Calculated properties

compound; symmetry; case; theory; remark; result; observed
Al(001) on Mg-ended KMgF3(001) (cubic perovskite structure); -; -; r²SCAN+rVV10; -; interfacial spacing d 2.37 Å; -
AgSbH2Cl8; C2/m; -; r²SCAN+rVV10; -; "shear modulus 6.8 GPa; E-modulus 17.4 GPa; Poisson's ratio (μ) 0.28; density 3.05 g/cm^3; K 11.9 GPa; A^U 2.1"; -
LaTiAsO; P4/nmm; -; DFT-r2SCAN; -; "reflectance at 450 nm 32 %; reflectance at 550 nm 27 %; reflectance at 633 nm 21 %; reflectance at 650 nm 22 %"; -
Y3Pt2CuIn3; P-62m; -; DFT-r2SCAN; -; "ħω_p (intraband, unscreened) 4.09 eV; smallest principal Drude plasma energy ħω_p 3.16 eV; lowest bulk plasmon energy 13.22 eV; localized surface plasmon resonance quality factor −ε_1/ε_2 at 633 nm 0.06; solar-weighted absorptance of an optically thick sample 43 %; daylight transmittance of a 10 nm film 25 %"; -
TiSn9O20; C2/m; Pm on Sn's site, site 4i at 0.2 0 0.2; r²SCAN with HSE06 band edges; further charges may be stable; luminescence band width at 300 K for capture of an electron by the defect with charge 0 0.62 eV; -
Li4CrSnO6; C2; -; r²SCAN+U shifted to the HSE06 gap; -; "computed onset–gap separation (E_onset − E_gap) 0.11 eV; absorption threshold for vertical transitions at α = 10 μm⁻¹ 3.05 eV; α_direct at λ = 589 nm 0.00 per μm; ideal solar cell efficiency η (thickness L = 0.5 μm, direct absorption) 8.5 %"; -
Ir9(NH3)2(AsS)9; P21; -; DFT-HSE06; -; computed band-gap energy 1.56 eV; -
BaIr2B2; I4/mmm; free carriers (electrons); HSE06 with spin–orbit coupling; -; "Seebeck coefficient S at T = 900 K and doping concentration 1e+18 cm⁻³ 8 uV/K; Seebeck coefficient S at T = 900 K and doping concentration 1e+19 cm⁻³ 8 uV/K; Seebeck coefficient S at T = 900 K and doping concentration 1e+20 cm⁻³ 8 uV/K; Seebeck coefficient S at T = 900 K and doping concentration 1e+21 cm⁻³ 4 uV/K"; -
Ce2PuTaN6; P21/c; -; r²SCAN shifted to the HSE06 gap; -; "static index of refraction (electronic only) 3.51; ε_inf 12.3; optical constant n at 589 nm 4.15; birefringence Δn at long wavelengths 0.193; Δn at 589 nm 0.309; absorption threshold for vertical transitions at α = 1 μm⁻¹ 1.77 eV"; -
C17H12O5; P21; -; r²SCAN+rVV10; -; "electron effective mass at 10° from [10−1] 6.9 m0; m_e* along b 11 m0; m_e* (21° from a*) 16 m0"; -
Ru3Rh; P63/mmc; -; HISS+SOC; -; near-Fermi-level density of states (DOS, window half-width ≈ 0.2 eV) 0.682 states/eV per atom; -
Cd2OS; I-42d; -; DFT-r2SCAN; -; "electron Fröhlich coupling constant 0.424; conduction-band polaron binding energy 19 meV; effective mass of the electron polaron 0.12 m0; hole Fröhlich parameter α_h 1.21; hole-polaron binding energy E_b 56 meV; mean longitudinal optical phonon energy 45 meV"; -
corundum-type Mg4Ta2O9; P-3c1; -; revPBE; -; "lattice constant a 5.244 Å; c lattice constant 14.281 Å"; a = 5.163, c = 14.035 Å (single crystal, single-crystal X-ray diffraction)
BaMnO2Br; Cmcm; -; r²SCAN+U; -; constant-volume specific heat (Cv, 298 K) 0.345 J g⁻¹ K⁻¹; -
Ga4As3Bi; P-43m; -; WC; -; "G_VRH 32.40 GPa; Hill-averaged Young's modulus 81.84 GPa; elastic stiffness constant C11 88.46 GPa; elastic stiffness constant C12 42.05 GPa; elastic stiffness constant C44 40.53 GPa; VRH Poisson's ratio 0.263"; -
Cu2MgSiSe4; Pmn21; (010) face, top layer 2 Se, then 2 Cu; DFT-r2SCAN; -; surface energy per unit area 0.21 J/m2; -
monoclinic copper germanium sulfide; Cc; -; r²SCAN shifted to the HSE06 gap; -; "static index of refraction (electronic only) 3.08; ε_inf 9.46; optical constant n at 589 nm 3.48; birefringence Δn at long wavelengths 0.116; Δn at 589 nm 0.377; absorption threshold for vertical transitions at α = 1 μm⁻¹ 1.25 eV"; -
BaZnSnS4; Fdd2; -; DFT-HSE06; -; "computed smallest direct gap 3.42 eV; computed electronic band gap E_g with SOC included 3.39 eV; computed SOC-corrected minimum direct gap 3.39 eV"; band gap = 3.25 eV (orthorhombic)
amorphous B60N40 at 2.518 g/cm³; -; -; r²SCAN+rVV10; "a learned potential made the glass; this method failed its lab check; its conductivities tend to be low"; "Allen-Feldman thermal conductivity at 100 K 0.452 W m⁻¹ K⁻¹; Allen-Feldman thermal conductivity at 150 K 0.814 W m⁻¹ K⁻¹; Allen-Feldman thermal conductivity at 200 K 1.16 W m⁻¹ K⁻¹; Allen-Feldman thermal conductivity at 250 K 1.47 W m⁻¹ K⁻¹; Allen-Feldman thermal conductivity at 400 K 2.11 W m⁻¹ K⁻¹; Allen-Feldman thermal conductivity at 500 K 2.36 W m⁻¹ K⁻¹"; -
GeSi2; I-4m2; biaxial ε_∥ = -3%, (001) plane; DFT-r2SCAN; -; "wavenumber of the lowest-lying optical phonon at the Brillouin zone centre (negative if imaginary) 102.1 cm-1; directionally averaged lattice thermal conductivity κ_L at 300 K 83.05 W m⁻¹ K⁻¹; lattice thermal conductivity perpendicular to the c axis at 300 K 86.80 W m⁻¹ K⁻¹; mean phonon thermal conductivity κ_ph at 300 K, excluding phonon-isotope scattering 94.92 W m⁻¹ K⁻¹"; -
Sr2Ag; I4/mcm; (101) face, t_film = 15.8 Å; DFT-r2SCAN; -; surface energy per unit area 0.44 J/m2; -
Au5Sb; Cmmm; -; DFT-r2SCAN; -; "imaginary part of the interband dielectric function at 3 eV 9.0; imaginary part of the interband dielectric function at 5 eV 6.0"; -
TiNb3N4; Pm-3m; -; DFT-r2SCAN; -; "first-neighbor distance r(Nb–N) 2.19 Å; first-neighbor distance r(Ti–N) 2.19 Å"; -
CaAl2Se2S2; Cccm; -; DFT-r2SCAN; -; "centre of the most intense infrared absorption band 378 cm-1; intensity of the strongest IR band 973 km/mol; total intensity of the IR-active modes 2910 km/mol; highest longitudinal-optic (LO) polar mode frequency 487 cm-1"; -
LuRh3B; Pm-3m; (111) surface, ending in half a plane of B over LuRh3; DFT-r2SCAN; -; surface energy per unit area 2.31 J/m2; -
L10 AuCu; P4/mmm; -; DFT-PBEsol; -; "near-Fermi-level density of states (DOS, window half-width ≈ 0.2 eV) 0.278 states/eV per atom; Fermi-surface average of v_F 9.605 10⁵ m/s"; -
film of hexagonal CuAlO2(10-10) on cubic GaAs(100); -; -; r²SCAN+rVV10; -; "work of separation per unit area 0.596 J/m2; closest atomic contact across the interface 2.03 Å; dipole-induced potential shift at the interface -0.622 eV"; -
WSTe; F-43m; using the SnSTe cell parameters; DFT-PBEsol; -; wavenumber of the lowest-lying optical phonon at the Brillouin zone centre (negative if imaginary) -43.54 cm-1; -
Sm2Mo2O7; I41/a; -; r²SCAN+U; -; "single-axis rms displacement u_rms (Sm, 298 K) 0.082 Å; single-axis rms displacement u_rms (Mo, 298 K) 0.055 Å; single-axis rms displacement u_rms (O, 298 K) 0.077 Å"; -
AgCd2AlSe4; I-42m; -; N12; -; "harmonic mean of the directional hole effective masses 0.350 m0; G_VRH 17.90 GPa; Hill-averaged Young's modulus 48.15 GPa; elastic stiffness constant C11 68.20 GPa; elastic stiffness constant C12 44.20 GPa"; -
SrSiSO6; P312; -; DFT-PBEsol; -; "wavenumber of the lowest-lying optical phonon at the Brillouin zone centre (negative if imaginary) 133.0 cm-1; average high-frequency dielectric constant 3.251; long-wavelength index of refraction (isotropic average) 1.803; linear birefringence (e-ray index minus o-ray index) -0.073"; -
Mg2SbSe; R-3m; -; DFT-r2SCAN; -; E_form -0.84 eV/atom; -